First-principles data

Compound  Space group  Case  Functional  V/N [A^3/atom]  experiment
ScF3  P6/mmm  -  r2SCAN  17.9  volume = 17.69 Å³/atom (305 K, diffraction)
tetragonal Ho2CdGe2  #127  -  r2SCAN  21.8  -
FeScSe3  C2/m  -  r2SCAN+rVV10  21.8  -
rhombohedral TiNb2C2  #166  -  r2SCAN  12.5  -
rhombohedral Ag2SiTeO6  #146  -  PBEsol  12.2  -
Ba2LaTi3O9  Cmmm  -  r2SCAN+U  12.6  -
hexagonal Sc2N  #186  (11-20) biaxial strain, ε = +3.6%  r2SCAN  17.0  -
tetragonal KPd2P4  #139  -  r2SCAN  19.5  -
rhombohedral NaRhO2  #160  -  r2SCAN  11.0  NaRhO2 (R-3m): volume = 10.75 Å³/atom (diffraction)
rhombohedral YCr2AlO6  #146  -  MACE-MPA-0+D3(BJ) (machine-learned potential)  10.7  -
β-titanium hydrogen phosphate  -  -  r2SCAN+rVV10  11.5  -
triclinic Ag4Br5Cl2  #2  -  r2SCAN+rVV10  27.0  -
monoclinic Ge5SSeTe3  #8  (001) biaxial strain, ε = +2%  r2SCAN+SOC  26.6  -
rhombohedral LaLuCu2O6  #155  at 4 gigapascals  PBEsol  10.7  -
trigonal SbP2O6F2  #147  -  r2SCAN+rVV10  13.7  -
tetragonal YNiIn5  #123  -  r2SCAN  22.3  -
rhombohedral YPd4Cu2Si  #166  -  PBEsol  14.9  -
monoclinic RbScGeSe3  #11  -  r2SCAN+rVV10  28.2  -
tetragonal PdCl4 (palladium tetrachloride)  #109  -  r2SCAN+SOC  22.9  -
triclinic AgH2Cl4  #2  -  r2SCAN+rVV10  20.8  -
orthorhombic TaNb2SiGe  #26  -  r2SCAN  16.2  -
monoclinic Ba2Nd3Te6  #12  -  r2SCAN+rVV10  39.3  -
hexagonal Zr2VCo3  #194  -  r2SCAN  14.2  -
rhombohedral Mg3Ni7B2  #166  -  r2SCAN  11.6  -